Computed values

| crystal | symmetry | case | functional | remark | result | experiment |
|---|---|---|---|---|---|---|
| WPbO4 | P213 | - | PBEsol | - | heat of formation -1.9 eV/atom | WPbO4 (I41/a): formation enthalpy = -1121 kJ/mol (298 K, Kubaschewski's thermochemical tables) |
| Sr3Zn2P4 | C2/m, no. 12 | - | r²SCAN | - | K0 58 GPa | - |
| praseodymium phosphate | P21/c, no. 14 | T/K = 600 | r²SCAN | - | upper cut-off frequency enclosing 50% of the integrated spectral thermal conductivity κ(ω) 64 1/cm; upper cut-off frequency enclosing 90% of the integrated spectral thermal conductivity κ(ω) 276 1/cm | - |
| Y2TeSe | R-3m, no. 166 | - | r²SCAN+rVV10 | - | ρ 6.07 g/cm^3; energy above the convex hull of competing phases 41 meV atom⁻¹; cohesion energy 5.28 eV/atom; total density of states (TDOS) at EF 0.37 per eV per atom | - |
| Cu2CoO3 | Pmmn, no. 59 | T/K = 600 | r²SCAN+U | - | phonon thermal conductivity 6.5 W/m-K; κL (isotopically pure) 6.6 W/m-K; phonon thermal conductivity for a grain size of 100 nm 4.5 W/m-K; lattice thermal diffusivity αL 1.7 mm²/s; isochoric volumetric heat capacity 3.87 MJ/(m³ K); anharmonic phonon linewidth as a percentage of phonon frequency (weighted by heat capacity) 4.1 | - |
| HfTa5C5 | C2/m, no. 12 | C 1s level, reference: graphite, in space group 194 | r²SCAN | - | binding energy relative to the Fermi level 282.63 eV; core-level shift (CLS) -1.77 eV; initial-state CLS -0.58 eV; core-hole screening contribution to the binding energy shift -1.19 eV | - |
| Co2Ir | Cm | (100) surface, ending in Ir over Co | r²SCAN | - | work function Φ 4.8 eV | - |
| BaMo3(BO3)4 | C2, no. 5 | - | r²SCAN+U | - | vibrational free energy at 50 K 96 meV atom⁻¹; vibrational free energy at 100 K 94 meV atom⁻¹; vibrational free energy at 200 K 87 meV atom⁻¹; vibrational free energy at 298 K 73 meV atom⁻¹; vibrational free energy at 600 K 1 meV atom⁻¹; vibrational free energy at 1000 K -145 meV atom⁻¹ | - |
| Cs4SeTe | R-3m, no. 166 | - | PBEsol | - | single-crystal elastic constant C33 18.13 GPa; single-crystal elastic constant C44 5.27 GPa; polycrystalline Poisson's ratio ν (Hill average) 0.337; polycrystalline longitudinal sound velocity 2.171 km/s; polycrystalline transverse sound velocity 1.076 km/s; Debye temperature from elastic constants 96.26 K | - |
| LaNi2O4 | C2/c, no. 15 | - | r²SCAN+U | - | Curie point 24 K; magnetic transition temperature from mean-field theory (MFT) 53 K; Curie-Weiss temperature θCW 48 K; total magnon bandwidth W_mag 39 meV; spin-wave stiffness constant D 16 meV Å²; exchange stiffness 0.23 pJ/m | - |
| Ca2C | P4/mmm | - | r²SCAN | - | ⟨q_Bader⟩(C) -1.11 e | - |
| C10H8Cl3NOS | P-1, no. 2 | - | r²SCAN+rVV10 | - | VB1–VB2 splitting 0.00 eV | - |
| hexagonal MnPtGa | P63/mmc | - | r²SCAN with spin–orbit coupling | - | MAE/V 2.50 MJ/m³; E_MCA 0.71 meV per magnetic atom; magnetocrystalline anisotropy field μ₀H_A 6.0 T; κ (magnetic hardness) 1.70; theoretical (BH)_max 217 kJ/m³; spin magnetisation 1.04 T | saturation moment per atom = 0.8767 μB (Ni2In type, powder, 4 K, VSM magnetometry) |
| CoIrPt14 | Amm2, no. 38 | - | r²SCAN | - | EFG tensor eigenvalue Vzz for Co 1.71 ×10²¹ V/m²; Co NQCC (absolute value) 17.4 MHz; frequency of the uppermost Co NQR line 3.46 MHz | - |
| CaSc2TiO6 | R3, no. 146 | - | HSE06 | - | calculated band-gap energy 5.2 eV | - |
| Na3Li3Sc2F12 garnet | - | - | r²SCAN | - | closest Li–F contact distance 1.84 angstrom; closest Sc–F contact distance 2.02 angstrom; closest Na–F contact distance 2.40 angstrom | - |
| Hf4GaSi3 | Pmm2, no. 25 | - | r²SCAN | - | DOS(EF) 0.36 per eV per atom | - |
| Co2NiPd | P4/nmm, no. 129 | - | HSE06 | - | net magnetization 1.2 μB per atom | - |
| La5Ru3Ge2 | I213, no. 199 | - | r²SCAN | - | Ge NQCC (absolute value) 6.48 MHz; frequency of the uppermost Ge NQR line 1.08 MHz | - |
| Ba2SrSn2O7 | I4/mmm, no. 139 | - | r²SCAN | - | K0 127 GPa | - |
| Rb3Ca2BiO6 | C2/m, no. 12 | - | r²SCAN | - | EFG tensor eigenvalue Vzz for Ca 3.52 ×10²¹ V/m²; asymmetry parameter η of the Ca EFG tensor 0.07; Ca NQCC (absolute value) 3.47 MHz; frequency of the uppermost Ca NQR line 0.743 MHz; EFG tensor eigenvalue Vzz for Bi 7.17 ×10²¹ V/m²; asymmetry parameter η of the Bi EFG tensor 0.15 | - |
| a-Sb58Te42 (at.%) | - | - | r²SCAN+rVV10 | a learned potential made the glass | phonon heat capacity Cv(100 K) in the harmonic approximation 0.170 J/(g K); phonon heat capacity Cv(150 K) in the harmonic approximation 0.186 J/(g K); phonon heat capacity Cv(200 K) in the harmonic approximation 0.192 J/(g K); phonon heat capacity Cv(250 K) in the harmonic approximation 0.195 J/(g K); phonon heat capacity Cv(300 K) in the harmonic approximation 0.197 J/(g K); phonon heat capacity Cv(400 K) in the harmonic approximation 0.198 J/(g K) | - |
| Y9In3N2 | P-3m1 | - | r²SCAN | - | avg. on-site spring constant k of Y 98 N/m; avg. on-site spring constant k of In 67 N/m; avg. on-site spring constant k of N 113 N/m | - |
| CaInP | P3m1, no. 156 | - | PBEsol | - | lowest zone-centre optic mode frequency (negative when imaginary) 136.2 1/cm | - |
| SrMnIrSi2 | I-4m2, no. 119 | - | r²SCAN | - | average Bader volume of Sr 16.8 Å^3; average Bader volume of Mn 12.8 Å^3; average Bader volume of Ir 24.3 Å^3; average Bader volume of Si 17.5 Å^3 | - |
| CeRuSn | C2/m | - | r²SCAN | - | real relative permittivity (n² − k²) at 633 nm 8.1; imaginary part of the dielectric constant at a wavelength of 633 nm 20 | - |
| RbSb2 | C2/m | - | r²SCAN+rVV10 | - | G 9.4 GPa; Young's modulus of elasticity 24.0 GPa; Poisson's ratio 0.28; ρ 4.55 g/cm^3; bulk modulus −V(∂P/∂V) 18.1 GPa; AU 1.0 | - |
| (100) TaRhNiZn surface | I-4m2, no. 119 | t_film = 7.7 Å | HISS | - | calculated band-gap energy 0.0 eV | - |
| CsKZn2Cl6 | C2/c, no. 15 | - | r²SCAN+rVV10 | - | convex hull distance ΔE_hull 33 meV atom⁻¹; cohesion energy 3.10 eV/atom; ρ 2.80 g/cm^3 | - |
| Y3RhZn2 | Cmmm, no. 65 | - | r²SCAN | - | unscreened free-carrier plasma energy ħω_p 3.46 eV; lowest unscreened intraband plasma energy over electric-field directions 3.31 eV; position of the lowest plasmon resonance 12.54 eV; −ε′/ε″ (633 nm) 0.23; solar absorptivity of the opaque material 43 %; luminous transmittance T_lum for a 10 nm thin film 39 % | - |
| Rb4GeSiSe6 | Cm | - | r²SCAN with spin–orbit coupling | - | spin splitting of the valence band 0.00 meV; SOC-induced conduction-band spin splitting 0.00 meV | - |
| Pm-3m LaSn3(110) on Imma Zn2SnO4(010) [spinel (110)] | - | - | r²SCAN+rVV10 | - | minimum atom–atom distance between film and substrate 2.10 angstrom; interfacial dipole -1.06 eV | - |